Calculated properties

tetragonal RaClF (P4/nmm, tetragonal) | r2SCAN+rVV10 | V<sub>zz</sub>(Ra): 1.75 ×10²¹ V/m² | EFG asymmetry parameter η at the Ra site: 0.00 | V<sub>zz</sub>(Cl): -1.15 ×10²¹ V/m² | EFG asymmetry parameter η at the Cl site: 0.00 | unsigned quadrupole coupling constant (QCC) of Cl: 2.28 MHz | highest zero-field quadrupole resonance frequency of the Cl nuclei: 1.14 MHz
trigonal VWSe<sub>2</sub>Te<sub>2</sub> (P3m1, trigonal) | r2SCAN+rVV10 | lowest zone-centre optic mode frequency (negative when imaginary): 22.52 cm⁻¹
wurtzite CdSe, biaxial ε<sub>∥</sub> = -0.8%, (11-20) plane | DFT (r2SCAN) | V/N: 29 Å³ per atom [experiment: unstrained CdSe (P63mc): volume = 28.05 Å³/atom (diffraction)]
trigonal Ca<sub>3</sub>TeSe<sub>2</sub> (P-3m1, trigonal) | DFT (r2SCAN) | theoretical band gap E<sub>g</sub>: 1.9 eV
tetragonal HgGaAlSiAs<sub>4</sub>(001) (P-42<sub>1</sub>m, tetragonal) | DFT (r2SCAN) | surface energy γ: 0.8 J m⁻²
hexagonal SrMg<sub>3</sub>In (P6<sub>3</sub>/mmc, hexagonal) | DFT (r2SCAN) | magnetic moment per atom: 0.0 μB/atom
Cs2FeAlSe4 (C2) | r2SCAN+rVV10 | magnetic moment per atom: 0.0 μB/atom
tetragonal Nb<sub>5</sub>BeSi<sub>2</sub> (I4/mcm, tetragonal), spin-orbit: if heavy | r2SCAN with the coupling to phonons | r2SCAN electronic specific heat coefficient γ, including any spin-orbit correction: 23.92 mJ/(mol K²)